Simulation summary

Q: What does HSE06 give for monoclinic K2YBiSe4 in P2/m?
A: The computed lowest direct bandgap is 2.58 eV.

Q: What does HSE06+D3 give for monoclinic ZrCl3 in C2/m?
A: The computed band gap is 1.14 eV.

Task: estimate the LDA result for rhombohedral InGaPAs in R3m.
Answer: elastic stiffness constant C33 143.0 GPa, elastic stiffness constant C44 33.80 GPa, Poisson's ratio (Voigt–Reuss–Hill average) 0.278, empirically predicted hardness H_V 5.799 GPa, polycrystalline longitudinal elastic wave velocity v_l 4.930 km s⁻¹ and polycrystalline transverse sound velocity 2.734 km s⁻¹

Q: What does GGA-PBEsol give for Co2ZrSi2 in I4/mmm?
A: The mean density of states in a window of roughly ±0.2 eV centred on E_F is 0.519 states/eV per atom, the Hill shear modulus is 117.8 GPa, the Young's modulus (Voigt–Reuss–Hill average) is 295.4 GPa, the elastic stiffness constant C11 is 329.5 GPa, the elastic stiffness constant C12 is 132.5 GPa and the elastic stiffness constant C13 is 132.6 GPa.

Task: estimate the r²SCAN+U result for monoclinic MnB2O4 in C2.
Answer: computed band gap 4.72 eV

Task: estimate the optB86b-vdW result for monoclinic Tl2PbInCl5 in C2.
Answer: V/N 29.5 A^3/atom

Q: What does r²SCAN+rVV10 give for monoclinic InGaO3 in C2/m?
A: The formation enthalpy is -2.02 eV/atom.

Q: What does PET-MAD-S 1.6 (machine-learned potential) give for trigonal ordered Hg0.5Zn0.5S in P3m1?
A: The formation enthalpy is -0.59 eV/atom.

Task: estimate the LDA result for α-NbPd3.
Answer: V/N 14.6 A^3/atom
When NbPd3 (I4/mmm) is measured, the volume is 14.90 Å³/atom (diffraction).

Q: What does LDA give for a sheet of MoS2 (-1% biaxial strain in its plane)?
A: The vacuum work function is 5.83 eV.

Task: estimate the HSE06 result for monoclinic TlBiO2 in P2.
Answer: formation enthalpy -0.87 eV/atom

Task: estimate the GGA-PBEsol result for tetragonal PdPtGe in I-4m2.
Answer: bulk elastic modulus 182 GPa